Sr2AgGa4Ge3 [C222], In-on-Ga substitution (In_Ga) (site 2 of 3), 1 in 12 by BEEF-vdW (remark: doubtful: it includes the strain energy of another functional's geometry) → substitution energy 0.4 eV
Ba3CrZr2O9 [C2/m] by r²SCAN+U → elastic constant (C44) 106 GPa, elastic constant (C55) 106 GPa, elastic constant (C66) 104 GPa, elastic constant (C15) -0.3 GPa, elastic constant (C25) 7.3 GPa, elastic constant (C35) 3.8 GPa
Ca2PdAl3 [R-3m] by rev-vdW-DF2 → density of states within about 0.2 eV of the Fermi level 0.493 states/eV per atom
La5Mo4O16 [P1] by r²SCAN+U → highest phonon frequency 763 cm-1, mean phonon frequency 324 cm-1, Debye temperature of the mean phonon frequency 621 K, widest phonon gap 16 cm-1, zero point energy 60.2 meV/atom, isochoric specific heat at 298 K 0.372 J/(g K)
LaY2Zn4Si4 [Immm] by DFT (r2SCAN) → mean Bader basin volume (La) 21.5 Å³, mean Bader basin volume (Y) 16.6 Å³, mean Bader basin volume (Zn) 17.0 Å³, mean Bader basin volume (Si) 21.9 Å³
Li2MnSnS4 [Pna21] by DFT (r2SCAN) → mean Bader basin volume (Li) 3.7 Å³, mean Bader basin volume (Mn) 14.3 Å³, mean Bader basin volume (Sn) 18.3 Å³, mean Bader basin volume (S) 34.2 Å³
Sr3Pt2Si4 [C2/m] by DFT (r2SCAN) → states at the Fermi level per eV per atom of its element (Sr 4d) 0.23, states at the Fermi level per eV per atom of its element (Pt 5d) 0.17, states at the Fermi level per eV per atom of its element (Si 3p) 0.24
Ba2Pd3 [Cmce] by DFT (r2SCAN) → mean Bader charge (Ba) 1.18 e, mean Bader charge (Pd) -0.78 e
CsPbCO3F [P-6m2] by DFT (r2SCAN) (remark: without LO-TO splitting) → highest zone-center phonon 1425 cm-1 [experiment: highest zone-centre phonon 1407 cm⁻¹ (vibrational spectroscopy)]
TiC(100) (Fm-3m)/Pt5Se4(001) (P2_1/c) junction by r²SCAN+rVV10 → work of separation 1.09 J/m², shortest distance across 2.10 Å, contact potential -0.770 eV
Mn2FeO4 [I4_1/amd] by r²SCAN+U → hydrostatic bulk modulus 146 GPa
Al7N2As5 [Cm], Se-on-As substitution (Se_As) (site 3 of 3), 1 in 10 by hybrid DFT (HSE06) (remark: doubtful: it includes the strain energy of another functional's geometry) → substitution energy -0.2 eV
NaSr2PuTe4 [P2/m] by r²SCAN+rVV10 → mean Bader charge (Na) 0.85 e, mean Bader charge (Sr) 1.47 e, mean Bader charge (Pu) 1.64 e, mean Bader charge (Te) -1.36 e
CrPd6Ag [P4/mmm] by DFT (r2SCAN) → elastic constant (C11) 203 GPa, elastic constant (C12) 146 GPa, elastic constant (C13) 143 GPa, elastic constant (C33) 202 GPa, elastic constant (C44) 72.1 GPa, elastic constant (C66) 78.4 GPa
Ta2NbRh9 [P4/mmm] by DFT (r2SCAN) → states at the Fermi level 0.48 per eV per atom
Y2CrSbO7 [Imma] by hybrid DFT (HSE06) → theoretical band gap 3.6 eV